Computed values

r2SCAN meta-GGA predicts that beryllium molybdate [P-43m] has a calculated band-gap energy of 3.61 eV.
r2SCAN+rVV10 with HSE06 band edges gives a Li dopant on a Hg site in silver mercury iodide [P-42m] (in equilibrium with the phases into which the crystal would decompose) (remark: further charges may be stable) a formation energy (charge 0, Fermi level at VBM) of 1.33 eV and a formation energy (charge -1, Fermi level at VBM) of 1.38 eV.
r2SCAN+rVV10 predicts that AsLa4NP2 [Cmcm] has an elastic stiffness C44 of 18.7 GPa, an elastic stiffness C55 of 38.6 GPa and an elastic stiffness C66 of 44.8 GPa.
HSE06 hybrid DFT gives a H interstitial in 2H-molybdenum ditelluride [P6_3/mmc] a FWHM at 300 K of the luminescence from hole capture by a centre of charge 0 of 0.28 eV.
HSE06 hybrid DFT gives Mg3Au3Ge [R-3m] a density of states N(E) averaged over approximately E_F ± 0.2 eV of 0.287 states/eV per atom.
r2SCAN meta-GGA gives a neutral Ir-site vacancy in Ba4Ir6O19 [I23] (Ir-rich) an energy of formation of 4.63 eV.
r2SCAN+U shifted to the HSE06 gap predicts that Sr3ZrV2O9 [C2] has a calculated E_onset − E_g of 0.74 eV, a photon energy hν at the 10 per micron onset of direct absorption of 2.99 eV, a direct-transition absorption coefficient α(589 nm) of 0.00 per μm and an ideal PCE at 0.5 μm absorber thickness (direct transitions only) of 3.9 %.
r2SCAN meta-GGA gives Co66Ti12B22 glass (remark: a learned potential made the glass) a harmonic specific heat at 500 K of 0.497 J/(g K) and a harmonic specific heat at 600 K of 0.506 J/(g K).
r2SCAN meta-GGA gives Ag3F6I2Pu [C2/m] a Pu spin moment magnitude (with SOC) of 2.65 Bohr magnetons.
r2SCAN meta-GGA gives Ag2AlZn [Cm] an unscreened free-electron (Drude) plasma energy of 7.60 eV, a lowest bare plasma energy over all polarisations of 7.43 eV, a position of the lowest plasmon resonance of 11.20 eV, a plasmonic FOM (−Re ε/Im ε) at 633 nm of 0.41, an α_s (opaque sample) of 27 % and a visible transmittance T_vis at a film thickness of 10 nm of 18 %.
r2SCAN+rVV10 predicts that C2H5ClZn [Pbca] has a hole effective mass along b of 5.0 m₀, a hole effective mass along [001] of 11 m₀ and a hole effective mass along the a axis of 24 m₀.
r2SCAN+rVV10 predicts that La3Sb2Te [Immm] has an average volume per atom of 34.4 A^3/atom.
r2SCAN+rVV10 gives C16H22N2O4S [P1] a C 2p electron count per atom (filled states) of 2.7, a C 2p-band center vs. VBM (occupied states) of -5.25 eV, a H 1s electron count per atom (filled states) of 0.7, a H 1s-band center vs. VBM (occupied states) of -5.43 eV, an O 2p electron count per atom (filled states) of 4.5 and an O 2p-band center vs. VBM (occupied states) of -4.11 eV.
HSE06 hybrid DFT gives chalcopyrite magnesium silicon arsenide (-4.5% biaxial strain in the (100) plane) a c lattice constant of 10.21 Å, a crystallographic density D_x of 3.790 g/cm³, an average nearest-neighbour interatomic distance of 2.384 Å, a d_min(Mg–first shell) of 2.576 Å, a maximum first-shell Mg–neighbour separation r_max of 2.588 Å and a perpendicular strain ε_⊥ along the (100) normal of 4.164 %. In the lab, unstrained MgSiAs2 (I-42d) shows a = 5.908, c = 10.6 Å.
r2SCAN+rVV10 shifted to the HSE06 gap gives C12H16Br2CuN8 [C2/c] a RI (long-wavelength limit) of 1.72, a high-frequency dielectric constant ε_∞ of 2.95, a refractive index at 589 nm of 1.74, a Δn (long-wavelength limit) of 0.069, a birefringence Δn at 589 nm of 0.071 and a reciprocal dispersive power of 40.
r2SCAN meta-GGA predicts that CsCl-type IrSc has a maximum phonon frequency of 354 1/cm, an average phonon frequency of 182 1/cm, a Debye temperature from the first moment of the phonon density of states of 349 K, a maximum phonon gap width Δω_max of 46 1/cm, a vibrational zero-point energy of 33.8 meV per atom and a specific heat at constant volume at 298 K of 0.195 J/(g K).